Simulation summary

C4H10Br2CuN10 (space group P-1, no. 2), external pressure of 8 GPa / PBEsol+DMFT / maximum dynamically screened moment of a d shell in the paramagnetic state: 0.639 μB / largest instantaneous d-shell moment m_inst: 0.823 μB
ZrTi (space group Amm2) / r2SCAN / resistivity × MFP, worst axis: 28.1 ×10⁻¹⁶ Ω m²
Cs3Cr2Br9 (space group P63/mmc), at 300 K / r2SCAN+U+rVV10 / lattice thermal conductivity: 0.49 W m⁻¹ K⁻¹ / κ_lat without phonon-isotope scattering: 0.49 W m⁻¹ K⁻¹ / lattice contribution to the thermal conductivity with 100 nm grains: 0.42 W m⁻¹ K⁻¹ / thermal diffusivity α (lattice only): 0.39 mm²/s / volumetric specific heat at constant volume: 1.24 MJ/(m³ K) / heat-capacity-weighted anharmonic linewidth (% of frequency): 3.8
cubic perovskite URbO3 / r2SCAN+U / average Rb Bader charge: 0.84 e / average U Bader charge: 2.84 e / average O Bader charge: -1.22 e
Sc2Ba2Se5 (space group C2/c, no. 15) / r2SCAN / volume per atom: 30 Å^3/atom
gallium monoarsenide (space group P42/mnm, no. 136), negative charge carriers (e⁻) / r2SCAN + SOC (remark: The undoped crystal's own electrons and holes change the coefficient by 10 μV/K or more up to 10¹⁸ per cm³ at 900 K, and the second set's often at heavier doping and lower temperature too. Those values hang on the gap, and on giving electrons and holes the same relaxation time. r2SCAN usually makes a gap too narrow. HSE06 gives these bands a gap of 1.24 eV) / Seebeck coefficient S at T = 300 K and doping concentration 1e+18 cm⁻³: -372 uV/K / Seebeck coefficient S at T = 300 K and doping concentration 1e+19 cm⁻³: -185 uV/K / Seebeck coefficient S at T = 300 K and doping concentration 1e+20 cm⁻³: -59 uV/K
CsRb2Np3O12 (space group R-3m) / r2SCAN / number of 5p electrons per cesium atom in filled states: 5.9 / Cs 5p-band center vs. VBM (occupied states): -6.25 eV / number of 4p electrons per rubidium atom in filled states: 6.0 / Rb 4p-band center vs. VBM (occupied states): -9.34 eV / number of 6d electrons per neptunium atom in filled states: 1.7 / Np 6d-band center vs. VBM (occupied states): -3.41 eV
C2NH8Br (space group P21/m, no. 11), point defect Cl_Br, substitution level 1/4 / r2SCAN+D3(BJ) / calculated largest spacing between adjacent energy levels near the Fermi level: 5.636 eV / calculated HOMO-LUMO energy gap ΔEHL: 5.636 eV
perovskite erbium manganite / r2SCAN+U (remark: 4f levels left out) / calculated minimum vertical gap between the valence and conduction bands: 0.56 eV; vs experimental value: ErMnO3 (P63cm): optical gap = 1.35 eV (powder, absorption edge)
Sn2Cu3O5 (space group P4/nmm, no. 129) / r2SCAN+rVV10 / heat of formation: -1.0 eV per atom
Cu2RhHf3 (space group Cmmm, no. 65) / r2SCAN / shear elastic modulus: 46.6 GPa / Young's modulus: 127 GPa / ν: 0.36 / density ρ: 12.6 g/cm^3 / bulk modulus B: 155 GPa / universal anisotropy index (5G_V/GR + KV/KR − 6): 0.42
TaGa2Al3 (space group P-4m2), on the lattice of HfGa2Al3 / PBEsol / minimum optical phonon frequency ω_min at the Γ point (imaginary modes negative): 92.41 cm⁻¹
LaRb2SbTe3S (space group Pm, no. 6) / AM05 (remark: doubtful) / average electron effective mass: 0.24 m₀
In8IrSr2 (space group P4/mmm, no. 123) / r2SCAN / average Sr Bader charge: 1.24 e / average Ir Bader charge: -1.37 e / average In Bader charge: -0.14 e
SnCuAgTe3 (space group P21/m, no. 11), 119Sn Mössbauer spectrum / r2SCAN+rVV10 / δ(Sn) relative to CaSnO3 or SnO2: 2.92 mm/s / quadrupole splitting ΔEQ of Sn: 0.21 mm/s / Sn-site Vzz: -2.18 ×10²¹ V/m² / asymmetry parameter η of the Sn EFG tensor: 0.94
Zn5Zr (space group Cmmm, no. 65) / r2SCAN (remark: metallic, and in good metals electrons carry most of the heat) / B/G ratio: 1.90 / vl: 4.83 km/s / transverse acoustic velocity: 2.69 km/s / mean sound velocity vm: 2.99 km/s / θD: 356 K / κL,min: 0.91 W m⁻¹ K⁻¹
Y3Te2 (space group Pnma, no. 62) / r2SCAN / shear elastic modulus: 38 GPa / Young's modulus: 97 GPa
Ti2ZnCaO6 (space group C2/c, no. 15) / r2SCAN / root-mean-square displacement of titanium atoms along a at 298 K: 0.077 Å / root-mean-square displacement of titanium atoms along b at 298 K: 0.079 Å / rms thermal displacement of Ti atoms parallel to c at 298 K: 0.069 Å / root-mean-square displacement of oxygen atoms along a at 298 K: 0.097 Å / root-mean-square displacement of oxygen atoms along b at 298 K: 0.103 Å / rms thermal displacement of O atoms parallel to c at 298 K: 0.092 Å
Zn3Ca2 (space group P-3m1, no. 164) / vdW-DF-cx / minimum optical phonon frequency ω_min at the Γ point (imaginary modes negative): 85.44 cm⁻¹
V2Na5N5 (space group C2/m, no. 12) / r2SCAN / average Na Bader charge: 0.83 e / average V Bader charge: 1.88 e / average N Bader charge: -1.58 e
perovskite potassium magnesium hydride, hole-type charge carriers / HSE06 + SOC / Seebeck coefficient S at T = 600 K and doping concentration 1e+18 cm⁻³: 651 uV/K / Seebeck coefficient S at T = 600 K and doping concentration 1e+19 cm⁻³: 453 uV/K / Seebeck coefficient S at T = 600 K and doping concentration 1e+20 cm⁻³: 260 uV/K / Seebeck coefficient S at T = 600 K and doping concentration 1e+21 cm⁻³: 101 uV/K
stannite SnCdAg2Se4 / PET-OMAD-S (machine-learned potential) / volume per atom: 27 Å^3/atom
Ga7In3 (space group C2/m, no. 12) / r2SCAN / volume per atom: 21 Å^3/atom
C10H9ClN2O (space group P-1, no. 2) / HSE06 / calculated electronic band gap: 4.0 eV
V4OF11 (space group P-1, no. 2) / r2SCAN+U / calculated electronic band gap: 1.1 eV
ZrSeS (space group P3m1, no. 156) / r2SCAN+rVV10, without spin-orbit coupling, averaged at 300 K, over all directions / ⟨mh*⟩: 0.58 m₀
AgErTe2 (space group P-421m, no. 113), 300 K / r2SCAN+rVV10 / a-axis lattice thermal conductivity of a single 100 nm grain: 0.96 W m⁻¹ K⁻¹ / phonon thermal conductivity in the b direction inside one 100 nm grain: 0.96 W m⁻¹ K⁻¹ / phonon thermal conductivity in the c direction inside one 100 nm grain: 0.71 W m⁻¹ K⁻¹
IrPd2S2 (space group Ibam, no. 72) / r2SCAN / reflectivity at 450 nm: 50 % / reflectivity at 550 nm: 52 % / reflectivity at 633 nm: 49 % / reflectivity at 650 nm: 49 %
ZnCdSe2 (space group R3m, no. 160), point defect V_Se, 3a site at x = 0, y = 0, z = 0.62, growth conditions giving the lowest defect formation energy / r2SCAN+rVV10 with HSE06 band edges / formation energy for EF in the middle of the band gap: 0.75 eV
AlGa2B2P5 (space group Cm, no. 8), point defect Ge_Ga (site 2 of 2), substitution level 1/10 / r2SCAN / a-axis lattice constant: 12.02 Å / unit-cell edge length b: 3.570 Å / cell parameter along the c axis: 8.790 Å / doped-site bond distance d_avg, averaged over the 4 nearest neighbours: 2.343 Å / relative change in mean atomic volume: -0.124 %
Zr2Bi (space group Cmcm) / r2SCAN / Im ε_inter at ħω = 3 eV: 18 / Im ε_inter at ħω = 5 eV: 11
Lu3TbBr6 (space group P2/m, no. 10) / r2SCAN+rVV10 / Wulff shape elongation: 3.59 / flatness of the equilibrium crystal shape: 1.46 / relative area of the most exposed facet family in the Wulff construction: 43 % / weighted surface energy of the Wulff shape: 0.22 J/m² / E_form (5 nm NP): -1.600 eV per atom / sphericity of the equilibrium crystal shape: 0.71